r²SCAN run on MnSO4 in Cmcm, No. 63, biaxial ε∥ = -1.2%, (001) plane finished: volume = 12 Å^3/atom [experiment: unstrained MnSO4 (Cmcm): volume 12.09 Å³/atom (diffraction)]
r²SCAN run on Ti5GeC2N2 in P6_3/mmc, No. 194 finished: volume = 11 Å^3/atom
r²SCAN run on SmTaO4 in C2/c, No. 15 finished: volume = 13 Å^3/atom
MACE-MPA-0 (machine-learned potential) run on Ba2RuPbS6 in P4/mmm, No. 123 finished: volume = 26 Å^3/atom